Within r²SCAN, rhombohedral Li₆Cd₃As₄ (space group R3m) is found to have a crystallographic density Dx of 4.61 g/cc and an atomization energy per atom of 2.50 eV atom⁻¹.
rhombohedral Ga₅Al₂P₂As₅ (space group R3m) was studied in GFN1-xTB (tight binding) (remark: without LO-TO splitting), where its highest-frequency Γ mode without LO–TO splitting equals 360 cm⁻¹.
Within GGA-PBE, tetragonal ScFeCo (space group P4₁22) is found to have a magnetization M of 0.94 μB/atom.
Within r²SCAN, tetragonal CuGaBr₄ (space group P4̄2c) is found to have a r2SCAN electronic dielectric constant of 3.89.
Within HSE06 with spin-orbit coupling, monoclinic Li₂MgSnS₄ (space group P2₁/c) is found to have a calculated band gap of 3.44 eV.
CsTlO2 (space group R-3m) was studied in the RPA on formation and cohesion (on PBEsol's orbitals), where its formation energy E_f at the RPA level equals -1.08 eV atom⁻¹ and its cohesive energy in the random-phase approximation equals 2.98 eV atom⁻¹.
α-Sn₂P₂O₇ (under biaxial strain of -0.5% in the (001) plane) was studied in GGA-PBEsol, where its volume equals 15.0 A^3/atom. Experimentally, unstrained Sn2P2O7 (P-1) has a volume of 15.01 Å³/atom (93 K, diffraction).
tetragonal MnIn₂SnP₄ (space group I4̄) was studied in HSE06, where its calculated direct band gap equals 1.45 eV.